First-principles data

Compound	Space group	System	Theory	Remark	Result	experiment
Mg2HgTe3	P3m1	(01-13) surface	r²SCAN+rVV10	perhaps lowered by a distortion	γ_surf 0.4 J/m^2	-
MgInF3	C2/m	holes	HSE06 with spin–orbit coupling	-	S (600 K, doping 1e+18 cm⁻³) 727 μV/K; S (600 K, doping 1e+19 cm⁻³) 529 μV/K; S (600 K, doping 1e+20 cm⁻³) 332 μV/K	-
trigonal AlGaSeS	P3m1, #156	-	AFQMC	-	cohesive energy per atom 3.916 eV atom⁻¹	-
triclinic C14H10FNO2	P-1, #2	-	HSE06	-	theoretical band gap Eg 3.2 eV	-
tetragonal Al4Ga2CuLa	P4/mmm, #123	-	r²SCAN	metallic, and in good metals electrons carry most of the heat	electronic contribution to the thermal conductivity at 300 K (Wiedemann–Franz law) 34 W/(m·K); bulk/shear modulus ratio 1.54; longitudinal elastic wave velocity (vl) 5.69 km s⁻¹; vt 3.35 km s⁻¹; average sound speed v_avg 3.72 km s⁻¹; Debye temperature 418 K; minimum lattice thermal conductivity 0.99 W/(m·K)	-
beta-InSe	P63/mmc	Se vacancy, in the growth that favours it most	r²SCAN+rVV10 with HSE06 band edges	-	formation energy with the Fermi level at midgap 1.27 eV	-
tetragonal Bi2ZnCa	P4/nmm, #129	-	r²SCAN+rVV10	with spin-orbit coupling	E_compound − E_competing phases 54 meV/atom	-
TiS2	R-3m	-	r²SCAN with spin–orbit coupling	-	bandgap (r2SCAN, SOC included) 0.06 eV	TiS2 (P-3m1): band gap 0.3 eV (give or take 0.1, an indirect gap, at an unstated temperature, by angle-resolved photoemission, on a nearly stoichiometric sample)
hexagonal In3CoY8	P63mc, #186	-	r²SCAN	-	density of states at the Fermi level 0.11 per eV per atom	-
CsRbHfCl6	P-31c	-	r²SCAN+rVV10	-	principal EFG component Vzz at the Cs site 6.09 ×10²¹ V/m²; η of the EFG at Cs 0.00; Cs quadrupolar coupling constant CQ (absolute value) 0.505 MHz; maximum cesium nuclear quadrupole resonance (NQR) frequency 0.108 MHz; principal EFG component Vzz at the Rb site 2.53 ×10²¹ V/m²; η of the EFG at Rb 0.00	-
tetragonal ZnPt4Ni3	I4/mmm, #139	-	r²SCAN	-	d ln M/d ln V 0.83; bulk modulus 222 GPa	-
Sr2Sn(OH)8	P21/c	-	an estimate of Ce³⁺'s light (r²SCAN+U ΔSCF and a learned potential's force constants, scaled to measurement)	-	estimated photon energy of 5d → 4f emission from trivalent cerium 3.41 eV	-